DFT results

## TiNaRbO3 (C2/c, #15), gap: G0W0
the Bethe-Salpeter equation (on r2SCAN's bands) results
S1 exciton binding energy (BSE): 1.803 eV
splitting between the lowest singlet and the lowest bright exciton: 0.000 meV
energy spacing from the lowest singlet exciton (S1) to the first nondark one: 0.000 meV
total oscillator strength of the first bright excitonic transition: 0.17 per nm³
oscillator strength of the first bright exciton along its strongest polarization direction: 0.5 per nm³
E(S1) − E(T1): 51.5 meV

## Ti2CO2 (I-4m2, #119), atomically thin sheet, 2 layers
MACE-MPA-0+D3(BJ) (machine-learned potential) results
energy of cleavage: 1.01 J/m2

## ZrTl2S3 (P21/m, #11)
r2SCAN results
V/N: 26.1 Å³/atom
measured: volume 25.30 Å³/atom (293 K, diffraction)

## MnSb2Se4 (C2/m, #12)
r2SCAN+rVV10 results
V/N: 26.1 Å³/atom

## CuKSe (P63/mmc, #194)
r2SCAN results
elastic shear modulus: 25 GPa
Young modulus: 63 GPa

## B2NP (P-4m2, #115)
MS2 results
me*: 0.35 m₀

## C11b CuHf2
PBEsol results
N(E) within ~0.2 eV of EF: 0.498 states/eV per atom
⟨vF⟩: 4.162 10⁵ m/s
directionally averaged bare plasma frequency: 3.706 eV
basal-plane Drude plasma energy ħω_p: 3.896 eV
c-axis Drude plasma frequency: 3.291 eV
product of resistivity and electron mean free path, averaged over directions: 17.15 10⁻¹⁶ Ω m²

## SnPbMgSe3 (P3m1, #156)
LAK results
E_f: -0.73 eV atom⁻¹

## ZnTe containing 10^18 P atoms/cm³, grown at 900 °C and anion richness 0.6 (0 = anion-poor, 1 = anion-rich)
VASP (PBEsol with hybrid band edges) results
decimal logarithm of the hole number density per cubic centimetre: 17.87
thermal ionisation energy of the acceptor: 0.0447 eV
log10 of the compensating charge density in cm⁻³: 14.24
supersaturation expressed as a chemical potential difference: -0.395 eV

## LiScCu2Sb2 (P-3m1)
r2SCAN results
E_f: -0.51 eV atom⁻¹

## YNaSe2 (R-3m, #166)
r2SCAN+rVV10 results
magnetization M: 0.00 μB per atom

## B2NAs (P-4m2, #115), at 3 GPa
r2SCAN results
length of lattice vector a: 2.976 Å
lattice constant c: 4.262 Å
density: 4.863 g cm⁻³
average nearest-neighbor distance: 1.774 Å
d_min(N–first shell): 1.710 Å
longest N–X distance (X = first-shell neighbor): 1.710 Å

## zincblende InP, -1% uniaxial strain along [111]
PBEsol on HSE06 bands + SOC results
μn (directional avg., T = 300 K): 3671 cm²/Vs
μn (∥ stress, 300 K): 3597 cm²/Vs
μn (⊥ stress, avg., 300 K): 3709 cm²/Vs
one-third of the trace of the hole mobility tensor at 300 K: 259.4 cm²/Vs
longitudinal hole mobility μh (along the stress, T = 300 K): 538.0 cm²/Vs
mean hole mobility transverse to the applied stress at 300 K: 120.1 cm²/Vs
measured: unstrained InP (F-43m): electron mobility 4500 cm²/(V s) (298 K, representative value); unstrained InP (cubic, F-43m): hole mobility 150 cm²/(V s) (300 K)

## PbAuF3 (I4/mmm)
HSE06 results
calculated electronic band gap: 2.49 eV

## IrRhB2 (P-6m2, #187)
phonons alone in r2SCAN, at 300 K results
r2SCAN electron mean free path at 300 K: 27.4 nm

## chalcopyrite CdSiP2
r2SCAN+rVV10 results
E_f: -0.28 eV atom⁻¹
measured: formation enthalpy -108.8 kJ/mol